DFT-HSE06 predicts that CsCuZrSe$_3$ [Cmcm, no. 63] has a calculated least direct gap of 1.00 eV and a calculated band gap with spin-orbit coupling of 0.97 eV.
r2SCAN+U+rVV10 gives the cuprous phosphate (1 0 0) surface [Pmn2$_1$, no. 31] a surface energy of 0.83 J/m².
MACE-MPA-0+D3(BJ) (machine-learned potential) predicts that AlPSiS [P3m1] has a shear modulus (Hill average) of 24.61 GPa, a Young's modulus (Hill average) of 63.03 GPa, an elastic constant C11 of 132.4 GPa, an elastic constant C12 of 48.79 GPa, an elastic constant C13 of 18.58 GPa and an elastic constant C33 of 52.17 GPa.
DFT-PBEsol gives Sc$_6$NiPd$_2$Zn$_3$ [Cmmm, no. 65] a bulk modulus of 100 GPa.
MACE-MPA-0+D3(BJ) (machine-learned potential) predicts that germanium(IV) fluoride [I$\bar{4}$3m, no. 217] (under 4 GPa pressure) has a volume of 14.3 Å³ per atom. Measurements on GeF4 (I-43m) at ambient pressure find a volume of 16.50 Å³/atom (diffraction).
DFT-r2SCAN gives the Ag$_2$CdGeS$_4$ (1 0 0) surface [I$\bar{4}$2m, no. 121] (11.2 Å thick) a surface energy of 0.68 J/m².
r2SCAN+SOC predicts that p-type transport in Hg$_4$TeSe$_2$S [I$\bar{4}$2m, no. 121] (remark: The undoped crystal's own electrons and holes change the coefficient by 10 μV/K or more up to 10¹⁹ per cm³ at 300 K, up to 10²⁰ at 600 K and up to 10²⁰ at 900 K, and the second set's often at heavier doping and lower temperature too. Those values, of which some even have their sign reversed, hang on the gap, and on giving electrons and holes the same relaxation time. r2SCAN usually makes a gap too narrow. HSE06 gives these bands a gap of 0.03 eV) has a highest power factor over relaxation time (300 K) of 7.5 ×10¹⁰ W/(m K² s), a highest power factor over relaxation time (600 K) of 25 ×10¹⁰ W/(m K² s) and a highest power factor over relaxation time (900 K) of 47 ×10¹⁰ W/(m K² s).
r2SCAN+rVV10 gives P4/nmm ZrSiS(001) on C2/c Y2MoO6(100) (remark: this method failed a lab check: work of separation) a work of separation of 0.60 J/m².